Values from experiment

| composition | unit cell volume [Å³], experimental |
|---|---|
| Pt3In7 (Im-3m, Z = 4, single crystal, 295 K, single-crystal X-ray diffraction) | 839.1 |